Simulation summary

## rock-salt YSe [Fm-3m]
r2SCAN results
electronic density of states near the Fermi level (within about 0.2 eV): 0.489 states/eV per atom
⟨v$_F$⟩: 8.621 10⁵ m/s
direction-averaged Drude plasma frequency: 6.472 eV
bulk resistivity × MFP, directional mean: 10.69 10⁻¹⁶ Ω m²

## rock-salt SrS [No. 225], under an applied pressure of 2 GPa
PET-OMAD-S (machine-learned potential) results
incompressibility: 61 GPa
observed: SrS (Fm-3m) at ambient pressure: bulk modulus 58 GPa

## η-Hf$_3$N$_2$
PET-OMAD, quasi-harmonic to first order (on a structure that the potential relaxed and DFT didn't) results
average linear thermal expansion coefficient at room temperature (machine-learning potential): 6.6 10⁻⁶/K
linear thermal expansivity α averaged over 300–1000 K with a machine-learned force field: 7.5 10⁻⁶/K
Grüneisen parameter γ at room temperature (MLIP): 1.56
axial thermal expansivity along a at room temperature using a machine-learned force field: 5.6 10⁻⁶/K
b-axis CTE at room temperature (ML potential): 5.6 10⁻⁶/K
coefficient of linear thermal expansion parallel to c at room temperature (machine learning force field): 8.8 10⁻⁶/K

## Sr2AcCu3O6 [C2/m]
r²SCAN+rVV10 results
magnetic moment: 0.00 μB per atom

## Zr$_3$Nb$_2$Al$_3$ [No. 193]
r2SCAN results
calculated bandgap: 0.00 eV

## YAlO$_3$ [No. 9]
r²SCAN+rVV10 results
calculated smallest direct gap: 4.077 eV

## LaNiO$_3$ [No. 167]
PBEsol results
ρ: 7.450 g/cm³
avg. NN distance r$_{NN}$: 2.022 Å
a-axis lattice constant: 5.416 Å
unit cell dimension c: 12.93 Å
avg. NN distance at the Ni site (6 neighbors): 1.918 Å
observed: density 7.212 g/cm³ (perovskite, from unit-cell volume), a = 5.457, c = 13.146 Å (diffraction)

## cubic diamond (C), biaxial ε$_∥$ = +1%, (001) plane
HSE06@PBE results
calculated bandgap: 4.88 eV
observed: unstrained C (diamond, Fd-3m): band gap 5.47 eV (300 K)

## LiEuAs [No. 194]
r²SCAN+rVV10 results
calculated bandgap: 0.00 eV

## Pa$_2$Os$_3$Al$_9$ [No. 63]
PBEsol, at 300 K with vibrations results
atomic volume at room temperature with phonon contributions (PBEsol): 16.62 A^3/atom

## Pb2YSbO6 [Fm-3m]
r2SCAN results
ΔE$_f$: -2.01 eV atom⁻¹

## delafossite CuRhO$_2$ [No. 166], biaxial ε$_∥$ = -0.8%, (0001) plane
optB88-vdW results
volume: 12.1 A^3/atom
observed: unstrained CuRhO2 (R-3m): volume 11.71 Å³/atom (diffraction)

## SrRhSn$_2$ [No. 63]
r2SCAN results
ΔE$_f$: -0.69 eV atom⁻¹

## CuZnSTe [No. 160]
PET-OMat-S (machine-learned potential) results
volume: 22.5 A^3/atom

## CaRhSn$_2$ [No. 63]
r2SCAN results
volume: 22.2 A^3/atom

## LuAP (LuAlO$_3$)
r²SCAN+rVV10 results
ΔE$_f$: -3.68 eV atom⁻¹

## CaGe2 [I4/mmm]
PBEsol results
minimum optical phonon frequency ω$_{min}$ at the Γ point (imaginary modes negative): 109.6 cm⁻¹

## YbCo$_6$Ge$_6$ [No. 191]
r2SCAN results
remark: the magnetic order is undecided
magnetic moment: 0.03 μB per atom

## Fe$_3$Rh [No. 225]
PBE results
ρ: 8.81 g/cm³
energy relative to competing phases: 16 meV atom⁻¹
cohesion energy: 5.13 eV atom⁻¹
Fermi-level density of states: 0.54 per eV per atom

## RaFeO$_3$ [No. 186]
r²SCAN+U results
calculated smallest direct gap: 0.77 eV

## T2-MgAl$_2$C$_2$
PBE results
reciprocal of the direction-averaged inverse hole effective mass: 0.607 m_e

## ordered Sc$_{0.25}$Ga$_{0.25}$Al$_{0.5}$N [No. 111], biaxial ε$_∥$ = +1.2%, (001) plane
HSE06 results
calculated smallest direct gap: 4.630 eV

## Ag$_2$ZnCl$_6$ [No. 21]
r²SCAN+rVV10 results
plasma energy (minimum over polarisation directions): 0.53 eV
flat-surface solar absorptance: 65 %
localized surface plasmon resonance quality factor −ε$_1$/ε$_2$ at 633 nm: 0.00
reflectivity R(λ = 633 nm): 40 %
reflectance difference between polarizations at 633 nm: 71 points

## ordered Mo$_{0.5}$W$_{0.5}$SSe [No. 187]
PBE results
reciprocal of the direction-averaged inverse hole effective mass: 0.755 m_e